DFT results

With evGW@r²SCAN, we obtain for KMgAgTe2 in I-4m2 a calculated band gap of 2.8 eV.
With r2SCAN, we obtain for the Mössbauer hyperfine parameters of 99Ru in Na2Ru(NO)(NO2)4(OH)·2H2O in C2/m an isomer shift against Ru metal (Ru) of -0.15 mm/s, a quadrupole coupling (Ru) of -0.09 mm/s, a field gradient Vzz (Ru) of -1.11 ×10²¹ V/m² and a field gradient's asymmetry (Ru) of 0.77.
With r2SCAN, we obtain for Be2Sn2As3P in C2 an elastic constant (C46) of -1.4 GPa.
With r2SCAN, we obtain for KIO2F2 in Pca21 a highest polar longitudinal frequency of 858 cm-1.
Calculations on Ti3N in R-3c with r2SCAN yield a density of states within about 0.2 eV of the Fermi level of 0.723 states/eV per atom.
With r²SCAN with HSE06 band edges, we obtain for N on O's site in Zn2SiO4 in I-42d (in the growth that favours it most) a formation energy with Fermi level in mid gap of 2.17 eV.
With rVV10, we obtain for Ni2TiIn in Fm-3m an energy of formation of -0.3 eV per atom. In the lab, it shows a formation enthalpy of -114 kJ/mol (by high-temperature direct reaction calorimetry).
With PBEsol, we obtain for orthorhombic BeSiN2 in Pna21 ([010] axis strained uniaxially by -2.4%) an energy relative to the unstrained cell of 6.836 meV/atom and a uniaxial stress, positive in tension of -10.96 GPa.
Calculations on MgZn2O3 in Cmc21 with strained cells' stresses (r²SCAN) yield a longitudinal modulus, as AMSET was given it of 202 GPa.
Calculations on amorphous SiO2 covered by Sc3Mo with r²SCAN with HSE06 band edges (remark: a learned potential made the glass; doubtful) yield a hole barrier of 5.975 eV.
With WC, we obtain for YAlTa2O8 in P2 (remark: doubtful: it includes the strain energy of another functional's geometry) an energy of formation of -3.1 eV per atom.
With r2SCAN, we obtain for Ca2MnPt3Ge4 in P-4m2 a bulk modulus of 106 GPa.
Calculations on Ni9CuAl2 in P4/mmm with r²SCAN+SOC yield a spin magnetisation of 0.34 T.
With r²SCAN+rVV10, we obtain for La3Au3Sb4 in I-43d a mean on site force constant (La) of 102 N/m, a mean on site force constant (Au) of 87 N/m and a mean on site force constant (Sb) of 101 N/m.
Calculations on Ir2Pt in P-3m1 with PET-OMat-S (machine-learned potential) yield a shear modulus (Hill average) of 135.1 GPa, a Young's modulus (Hill average) of 352.1 GPa, an elastic constant C11 of 498.4 GPa, an elastic constant C12 of 217.8 GPa, an elastic constant C13 of 184.6 GPa and an elastic constant C33 of 508.7 GPa.
Calculations on CaZnGe2 in P21/m with r2SCAN yield an interband ε2 (0.5 eV) of 33, an interband ε2 (0.75 eV) of 20, an interband ε2 (1 eV) of 17, an interband ε2 (1.25 eV) of 15, an interband ε2 (1.5 eV) of 13 and an interband ε2 (2 eV) of 13.
With r²SCAN+U, we obtain for YMnO3 in P63cm an effective density of valence states at 300 K of 3.4e+20 per cm³, a distance to the next valence band of its spin of 0.00 eV and a distance to the valence top of the other spin of 0.47 eV.
With r2SCAN, we obtain for MnRh4Ge2 in R-3m an energy of formation of -0.5 eV per atom.
With PBEsol, we obtain for InGaAlAs3 in P3m1 an elastic constant C33 of 129.9 GPa, an elastic constant C44 of 30.87 GPa, a Poisson's ratio (Hill average) of 0.270, a Vickers hardness (empirical estimate) of 5.294 GPa, a longitudinal speed of sound in a polycrystal of 4.753 km/s and a transverse speed of sound in a polycrystal of 2.667 km/s.
Calculations on NiAlGe in F-43m with r2SCAN (remark: metallic, and in good metals electrons carry most of the heat) yield an electronic thermal conductivity by Wiedemann Franz at 300 K of 99 W/(m K), a bulk over shear modulus of 2.31, a longitudinal sound speed of 5.99 km/s, a transverse sound speed of 3.14 km/s, a mean sound speed of 3.51 km/s, a Debye temperature of 428 K and a minimum lattice thermal conductivity of 1.1 W/(m K).
With r²SCAN+rVV10, we obtain for La2PS in P4/mmm a mean Bader basin volume (La) of 22.4 Å³, a mean Bader basin volume (P) of 32.0 Å³ and a mean Bader basin volume (S) of 28.8 Å³.
With r²SCAN+U, we obtain for TlTi2F7 in Cmmm a density of 5.22 g/cm³ and a formation energy with spin-orbit coupling of -3.329 eV/atom.
Calculations on MnP-type NiSi (wavelength: 633, thickness: 10) with r2SCAN yield a yellowness b* of 4, a chroma C* of 5, a share of sunlight that a flat surface absorbs of 47 %, a transmittance of daylight through a film 10 nm thick of 22 %, a width of the hyperbolic range of photon energy of 0.00 eV and a contrast of the reflectance between polarisations at 633 nm of 6 points.
With r²SCAN+rVV10, we obtain for Ba2ZnAsP in Pmmn a bulk over shear modulus of 2.10, a longitudinal sound speed of 3.77 km/s, a transverse sound speed of 2.04 km/s, a mean sound speed of 2.27 km/s, a Debye temperature of 219 K and a minimum lattice thermal conductivity of 0.46 W/(m K).